First-principles data

* MnPuCl₅ [C2/c, No. 15]: r2SCAN+U+rVV10 calculated minimum direct energy gap 0.95 eV, bandgap calculated with spin–orbit coupling (SOC) 0.78 eV
* WMoO4 [Cmmm]: HSE06 calculated minimum direct energy gap 0.34 eV
* C₂₄H₂₀AlCl₄P [I4̄, No. 82]: HSE06 calculated minimum direct energy gap 4.99 eV, bandgap calculated with spin–orbit coupling (SOC) 4.89 eV
* SrThN2 [R-3m]: r2SCANh calculated minimum direct energy gap 1.84 eV, bandgap calculated with spin–orbit coupling (SOC) 1.53 eV, volumetric mass density 7.92 g cm⁻³, energy relative to competing phases -182 meV per atom
* K₃ZnNp₂O₉ [P3̄m1, No. 164]: HSE06 calculated minimum direct energy gap 2.12 eV
* GaTaO4 [I41md]: HSE06 calculated minimum direct energy gap 4.05 eV, bandgap calculated with spin–orbit coupling (SOC) 4.04 eV, calculated minimum direct band gap with spin-orbit coupling 4.04 eV [lab value: GaTaO4 (P2/c): band gap = 4.61 eV (powder, diffuse reflectance)]
* RuC2O2F2 [Cmce]: HSE06 calculated minimum direct energy gap 3.25 eV
* HoHO [F4̄3m, No. 216]: HSE06 (remark: 4f levels left out) calculated minimum direct energy gap 5.48 eV
* Ag2O [Ibam]: HSE06 calculated minimum direct energy gap 1.23 eV, bandgap calculated with spin–orbit coupling (SOC) 0.91 eV [lab value: Ag2O (Pn-3m): band gap = 1.4 eV (direct, approximate), band gap = 1.2 eV (approximate value)]
* BaSrAuSb [F4̄3m, No. 216]: HSE06 calculated minimum direct energy gap 1.34 eV, bandgap calculated with spin–orbit coupling (SOC) 0.86 eV, calculated minimum direct band gap with spin-orbit coupling 1.05 eV
* C₈H₁₀ClNO₃ [P1̄, No. 2]: HSE06 calculated minimum direct energy gap 3.78 eV, bandgap calculated with spin–orbit coupling (SOC) 3.74 eV
* Mg₆SeS₅ [C2/m, No. 12]: HSE06 calculated minimum direct energy gap 3.63 eV, bandgap calculated with spin–orbit coupling (SOC) 3.48 eV, volumetric mass density 2.96 g cm⁻³, energy relative to competing phases 10 meV per atom
* BaCeCuSe₂S [Cmcm, No. 63]: HSE06 calculated minimum direct energy gap 2.31 eV
* CsNb₃O₆ [P6̄2m, No. 189]: HSE06 calculated minimum direct energy gap 0.97 eV
* C14H16O4Se [C2/c]: HSE06 calculated minimum direct energy gap 4.81 eV, bandgap calculated with spin–orbit coupling (SOC) 4.76 eV
* AgTiTeO6 [C2/c]: HSE06 calculated minimum direct energy gap 2.03 eV, bandgap calculated with spin–orbit coupling (SOC) 1.89 eV
* Tb₂ErIn₃Te₆ [C2/m, No. 12]: HSE06 (remark: 4f levels left out) calculated minimum direct energy gap 0.90 eV
* BaSrMg₃F₁₀ [P2₁/c, No. 14]: r²SCAN calculated minimum direct energy gap 8.02 eV
* AcPO₄ [P2₁/c, No. 14]: HSE06 calculated minimum direct energy gap 7.60 eV, bandgap calculated with spin–orbit coupling (SOC) 7.48 eV, calculated minimum direct band gap with spin-orbit coupling 7.61 eV
* RbHg₂BSe₄ [I222, No. 23]: HSE06 calculated minimum direct energy gap 1.52 eV, bandgap calculated with spin–orbit coupling (SOC) 1.40 eV, calculated minimum direct band gap with spin-orbit coupling 1.48 eV
* NaCoZr₂F₁₁ [C2/m, No. 12]: HSE06 calculated minimum direct energy gap 5.18 eV
* rhombohedral Lu₆MoO₁₂: HSE06 calculated minimum direct energy gap 3.49 eV
* BaMnPF [P4/nmm, No. 129]: HSE06 calculated minimum direct energy gap 1.90 eV, bandgap calculated with spin–orbit coupling (SOC) 1.88 eV
* Sr₅OS₄ [I4, No. 79]: r2SCAN+rVV10 calculated minimum direct energy gap 3.29 eV